First-principles data

Formula	Space group	Theory	Remark	Result	observed
SrMn(CO3)2	P-31c, trigonal	r2SCAN+U	-	largest atomic moment 4.29 μB; magnetisation 0.00 T; lead of parallel spins over the best other order -4 meV per magnetic atom	-
manganese(IV) oxide	Pbcn, orthorhombic	r²SCAN	-	largest atomic moment 2.37 μB; magnetisation 0.00 T; lead of parallel spins over the best other order -47 meV per magnetic atom	MnO2 (P42/mnm): ordered moment = 2.34 μB (for Mn)
Mn3In2Cl8	R-3m, rhombohedral	r2SCAN+U+rVV10	-	largest atomic moment 4.49 μB; magnetisation 0.00 T; lead of parallel spins over the best other order -1 meV per magnetic atom	-
VPd2Au	I4/mmm, tetragonal	r²SCAN	-	largest atomic moment 2.01 μB; magnetisation 0.00 T; size of the spin polarisation at Fermi level 0.00 %; lead of parallel spins over the best other order -80 meV per magnetic atom	-
La4Ni3RuSi4	P-4m2, tetragonal	r²SCAN	the magnetic order is undecided	largest atomic moment 0.32 μB; magnetisation 0.02 T; size of the spin polarisation at Fermi level 19 %; lead of parallel spins over the best other order 0.0 meV per magnetic atom	-
PaFe4B	P6/mmm, hexagonal	r²SCAN	-	largest atomic moment 2.65 μB; magnetisation 0.00 T; size of the spin polarisation at Fermi level 0.00 %; lead of parallel spins over the best other order -15 meV per magnetic atom	-
CePd2Sn3	Pbcm, orthorhombic	r²SCAN	the magnetic order is undecided	largest atomic moment 1.04 μB; magnetisation 0.00 T; size of the spin polarisation at Fermi level 0.00 %; lead of parallel spins over the best other order -1 meV per magnetic atom	-
GaV2O4	I4_1/amd, tetragonal	r2SCAN+U	-	largest atomic moment 1.83 μB; magnetisation 0.00 T; size of the spin polarisation at Fermi level 0.00 %	-
ThVO3	Pnma, orthorhombic	r2SCAN+U	-	largest atomic moment 2.08 μB; magnetisation 0.00 T; lead of parallel spins over the best other order -43 meV per magnetic atom	-
Ti3Zn2O	P4132	r²SCAN	the magnetic order is undecided	largest atomic moment 0.32 μB; magnetisation 0.23 T; size of the spin polarisation at Fermi level 35 %; lead of parallel spins over the best other order 1 meV per magnetic atom	-
Mn2Co	Imma, orthorhombic	r²SCAN	the magnetic order is undecided	largest atomic moment 3.45 μB; magnetisation 0.00 T; size of the spin polarisation at Fermi level 0.00 %; lead of parallel spins over the best other order -163 meV per magnetic atom	-
AgMnF6	P-1, triclinic	HSE	the magnetic order is undecided	largest atomic moment 2.46 μB; magnetisation 0.21 T; lead of parallel spins over the best other order -3 meV per magnetic atom	-
AcVO3	Pm-3m, cubic	r²SCAN	-	largest atomic moment 1.37 μB; magnetisation 0.00 T; size of the spin polarisation at Fermi level 0.00 %; lead of parallel spins over the best other order -85 meV per magnetic atom	-
BaCoN	Pnma, orthorhombic	r²SCAN	-	largest atomic moment 1.54 μB; magnetisation 0.00 T	-
Mn5AgGe4	Pbcm	r²SCAN	the magnetic order is undecided	largest atomic moment 3.65 μB; magnetisation 1.21 T; size of the spin polarisation at Fermi level 17 %; lead of parallel spins over the best other order 0.0 meV per magnetic atom	-
Sr5PdNb36O96	Pm, monoclinic	r²SCAN	the magnetic order is undecided	largest atomic moment 1.18 μB; magnetisation 0.01 T	-
Zr5Co4Ni	Cmcm, orthorhombic	r²SCAN	-	largest atomic moment 1.02 μB; magnetisation 0.00 T; size of the spin polarisation at Fermi level 0.00 %	-
MgCd2FeSn2O8	Pmc2_1, orthorhombic	r2SCAN+U	-	largest atomic moment 3.46 μB; magnetisation 0.00 T; lead of parallel spins over the best other order -5 meV per magnetic atom	-
Ac3FeAl2O9	P-3m1, trigonal	r2SCAN+U	-	largest atomic moment 3.99 μB; magnetisation 0.00 T; lead of parallel spins over the best other order -9 meV per magnetic atom	-
Ag2Zn3O4	P-42m, tetragonal	r²SCAN	-	largest atomic moment 0.24 μB; magnetisation 0.00 T; lead of parallel spins over the best other order -14 meV per magnetic atom	-
MgCoGa	P4_122, tetragonal	r²SCAN	-	largest atomic moment 1.39 μB; magnetisation 0.33 T; size of the spin polarisation at Fermi level 27 %; lead of parallel spins over the best other order 12 meV per magnetic atom	-
Mn2SbAs	P-6m2	r²SCAN	-	largest atomic moment 3.84 μB; magnetisation 1.11 T; size of the spin polarisation at Fermi level 5 %; lead of parallel spins over the best other order 66 meV per magnetic atom	-
Mg2Zn2NiO5	R-3m	r2SCAN+U	the magnetic order is undecided	largest atomic moment 1.69 μB; magnetisation 0.00 T; lead of parallel spins over the best other order 0.0 meV per magnetic atom	-
Co3P	P4/nmm	r²SCAN	the magnetic order is undecided	largest atomic moment 2.02 μB; magnetisation 0.55 T; size of the spin polarisation at Fermi level 29 %; lead of parallel spins over the best other order -1 meV per magnetic atom	-
AuGaTiS4	Imma, orthorhombic	r2SCAN+rVV10	-	largest atomic moment 0.58 μB; magnetisation 0.00 T; size of the spin polarisation at Fermi level 0.00 %; lead of parallel spins over the best other order -19 meV per magnetic atom	-
double perovskite Sr2CoTeO6	-	r2SCAN+U	-	largest atomic moment 2.61 μB; magnetisation 0.00 T; lead of parallel spins over the best other order -13 meV per magnetic atom	ordered moment = 2.15 μB (for Co, at 2.9 K, by neutron diffraction, on a powder)
Li2FeF4	I4/mmm	r2SCAN+U	-	largest atomic moment 3.45 μB; magnetisation 0.00 T; lead of parallel spins over the best other order -33 meV per magnetic atom	-
CeZr3C2N2	P6_3mc, hexagonal	r²SCAN	the magnetic order is undecided	largest atomic moment 0.29 μB; magnetisation 0.03 T; size of the spin polarisation at Fermi level 45 %; lead of parallel spins over the best other order 1 meV per magnetic atom	-
CoSnF4	P2_1/c, monoclinic	r2SCAN+U+rVV10	-	largest atomic moment 2.63 μB; magnetisation 0.00 T; lead of parallel spins over the best other order -12 meV per magnetic atom	-
TiMnFe4	P3m1	r²SCAN	-	largest atomic moment 3.35 μB; magnetisation 1.80 T; size of the spin polarisation at Fermi level 54 %; lead of parallel spins over the best other order 74 meV per magnetic atom	-
InMo3F12	R-3m, rhombohedral	r²SCAN	-	largest atomic moment 1.71 μB; magnetisation 0.00 T; lead of parallel spins over the best other order -24 meV per magnetic atom	-
Pb2TiO4	P4/nmm, tetragonal	r2SCAN+rVV10	-	largest atomic moment 0.12 μB; magnetisation 0.02 T; size of the spin polarisation at Fermi level 29 %; lead of parallel spins over the best other order 10 meV per magnetic atom	-